The electron affinity of manganese is not positive, as its atom forms no stable anion.

The electron affinity of the iron atom is 0.15 eV.

Tables give the electron affinity of cobalt as 0.66 eV.

What is the electron affinity of nickel? It is 1.16 eV.